| Compound | Symmetry | Case | Theory | Remark | RI | Birefringence | observed |
|---|---|---|---|---|---|---|---|
| Hf3ZrO8 | P-42m | - | PBEsol, of the electrons alone, at long wavelengths | - | 2.297 | 0.115 | - |
| B4C | Cm | - | PBEsol | of the electrons alone, at long wavelengths | 2.67 | 0.0368 | B4C (R-3m): refractive index 3.19 (at 18500 nm) |
| AlCa2NbO6 | No. 14 | - | r2SCAN+D3 | of the electrons alone, at long wavelengths | 2.06 | 0.0163 | - |
| tetragonal zirconia | - | structure from r2SCAN relaxation | r2SCAN with independent particles and G0W0's gap, at long wavelengths | - | 2.13 | 0.0985 | ZrO2 (baddeleyite, P21/c): size of the birefringence 0.07 (greatest minus least index); ZrO2 (tetragonal, P42/nmc): refractive index 2.05 (film, visible region, approximate) |
| rocksalt lithium hydride | - | - | revPBE | of the electrons alone, at long wavelengths | 2.04 | 0.000 | refractive index 1.9 (prism indices at 436-589 nm extrapolated to infinite wavelength) |
| CaNb2O6 | P-3 | - | r2SCAN+U, of the electrons alone, at long wavelengths | - | 2.040 | 0.394 | CaNb2O6 (Pbcn): refractive index 2.19 (along c, immersion in S-Se melts) |